HSE06 hybrid DFT gives Zn2GeTe4 (space group I-42m) a calculated band gap of 1.12 eV. GLLB-SC predicts that BiTeCl (space group P63mc) (structure from r2SCAN with the rVV10 vdW correction) has a calculated band gap of 2.20 eV. Measurements on it find a band gap of 0.7 eV (polar hexagonal layered, optical spectroscopy).